compound  symmetry  case  theory  remark  result  experiment
CsWO₃(OH)  P2₁/c  window: 600 1400  DFT (PBEsol)  -  wavenumber of the most intense Raman band in the 600–1400 cm⁻¹ region 680 cm⁻¹; absolute Raman efficiency of the dominant line in the 600–1400 cm⁻¹ window 963.2 10⁻⁹ per cm and steradian; Raman efficiency summed over all non-longitudinal modes between 600 and 1400 cm⁻¹ 1636.3 10⁻⁹ per cm and steradian; integrated intensity of the strongest Raman peak between 600 and 1400 cm⁻¹ relative to the whole spectrum 28 %; ω_max(Γ) without LO-TO splitting 3342 cm⁻¹  -
RbTlO₂  R3̄m  -  r2SCAN meta-GGA  -  effective mass of electrons 0.31 m_0  -
zirconium triselenide  Cmcm  -  r²SCAN+rVV10  -  D_calc 5.57 g cm⁻³; E_coh 4.76 eV/atom  -
MgZnO₂  P4/mmm  shear strain of +1.5% between the [001] and [100] directions  PBE+D3(BJ)  -  calculated energy gap 1.67 eV  MgZnO2 (alloy, P63mc): band gap = 4.5 eV (film)
bromine monochloride  P1  -  HSE06 hybrid DFT  -  calculated min. direct gap 2.13 eV  -
Ga5AlP2As4  Pm  neutral P-on-As antisite (site 3 of 4), 24-atom cell  DFT-LDA  -  calculated largest energy gap near the Fermi level 0.898 eV; calculated E_gap (HOMO-LUMO) 0.898 eV  -
dihafnium silicide  I4/mcm  -  DFT (PBE)  -  atomic volume 18.7 Å3/atom  -
Ca₂C  P4/mmm  -  r2SCAN meta-GGA  -  magnetic moment per atom 0.00 μB per atom  -
K2FeBr4  I-42m  -  r²SCAN+U+rVV10  the magnetic order is undecided  maximum local magnetic moment 3.57 Bohr magnetons; magnetization 0.15 T; energy of the lowest non-ferromagnetic order relative to the ferromagnetic state 0.0 meV per magnetic atom  -
half-Heusler LiAlSn  F4̄3m  -  r2SCAN meta-GGA  -  D_calc 3.85 g cm⁻³; energy relative to the most stable decomposition products -12 meV atom⁻¹; E_coh 3.04 eV/atom  -
LiNiRhGe  F4̄3m  -  r2SCAN meta-GGA  -  ρ_ph(300 K) along the best-conducting direction (r2SCAN) 8.41 μΩ·cm; r2SCAN electrical resistivity anisotropy ratio (max/min) 1; phonon contribution to the electrical resistivity at 77 K (Ziman formula) 1.23 μΩ·cm; temperature coefficient of the phonon-limited resistivity at room temperature in r2SCAN 0.37 % per K; Drude mean free time of electrons at room temperature from the r2SCAN functional 20.1 fs; Drude plasma frequency calculated with r2SCAN 5.37 eV  -
Cs₆AgSn₈  R3̄  -  r²SCAN+rVV10  -  magnetic moment per atom 0.06 μB per atom  -
Ti₅VGa₂  Fmmm  -  DFT (PBEsol)  -  D_calc 5.85 g cm⁻³; D(E_F) 1.35 per eV per atom  -
paramontroseite vanadium dioxide  -  -  DFT (PBE)  -  D_calc 4.21 g cm⁻³; energy relative to the most stable decomposition products 44 meV atom⁻¹; E_coh 6.18 eV/atom; D(E_F) 0.52 per eV per atom  density = 4 g/cm³ (paramontroseite, orthorhombic); VO2 (P21/c): cohesive energy = 5.96 eV per atom (heats of formation)
BeCN₂  Cmc2₁  -  HSE06 hybrid DFT  -  calculated min. direct gap 3.48 eV  -
fluorite-type platinum dialuminide  Fm3̄m  P = 1.5 GPa  DFT (PBEsol)  -  electron-phonon resistivity at 300 K 6.7 μΩ·cm  -
YFeWO6  Pna21  -  r²SCAN+U  -  magnetic moment per atom 0.00 μB per atom  -
ZnTe containing 10^18.82 P atoms/cm³, grown at 850 °C and anion richness 0.55 (0 = anion-poor, 1 = anion-rich)  -  -  VASP (PBEsol)  -  log10 of the free hole concentration p in cm⁻³ 18.91; acceptor ionization energy 0.0447 eV; log10 of the compensating charge concentration in cm⁻³ 12.39; supersaturation expressed as a chemical potential difference -0.469 eV  -
CaPdH2  P4/mmm  -  r2SCAN meta-GGA  -  magnetic moment per atom 0.00 μB per atom  -
perovskite potassium magnesium fluoride  Pm3̄m  -  GW (G0W0@PBE)  -  calculated direct band gap 11.69 eV  -
KMn₂F₆  Fm3̄m  -  r²SCAN+U  -  magnetic moment per atom 1.00 μB per atom  -
Rb₇CaLu₆F₂₇  Imm2  -  r2SCAN meta-GGA  -  magnetic moment per atom 0.00 μB per atom  -
chalcopyrite magnesium silicon nitride  -  -  r2SCAN meta-GGA  -  atomic volume 10.6 Å3/atom  -
Zn₄SeO₃  P4̄3m  -  PET-OMAD-S (machine-learned potential)  -  aggregate shear-wave velocity V_S 2.183 km/s; Debye temperature (elastic) 305.2 K  -
Ce₄C₂Cl₅  Immm  -  r²SCAN+rVV10  -  atomic volume 23.5 Å3/atom  -
Ti2Te2P  -  sheet, two layers, turned 180°, Te over Te  rev-vdW-DF2  -  work function 5.14 eV  -
orthorhombic cesium lead bromide  -  -  r²SCAN+rVV10  -  bulk modulus B 19 GPa  bulk modulus = 15 GPa (orange 3D perovskite, single crystal, high-pressure single-crystal XRD)
hcp Ru  P63/mmc  at 9 GPa  PET-OMAD-S (machine-learned potential)  -  atomic volume 13.0 Å3/atom  Ru (P63/mmc) at ambient pressure: volume = 13.55 Å³/atom (diffraction)
Sc₂Rh₃Zn  P3̄m1  -  phonons alone in r²SCAN, at 300 K  -  r2SCAN electron mean free path at room temperature 30.1 nm  -
chalcopyrite AgFeSe₂  -  -  r2SCAN meta-GGA  -  maximum local magnetic moment 3.45 Bohr magnetons; magnetization 0.00 T; energy of the lowest non-ferromagnetic order relative to the ferromagnetic state -432 meV per magnetic atom  -
ZrBe₂  P6/mmm  -  r²SCAN+rVV10  -  D_calc 4.45 g cm⁻³; energy relative to the most stable decomposition products 25 meV atom⁻¹; E_coh 4.77 eV/atom; D(E_F) 0.56 per eV per atom  density = 4.429 g/cm³ (X-ray density)
Heusler MgPd₂In  -  -  r2SCAN meta-GGA  -  atomic volume 16.6 Å3/atom  -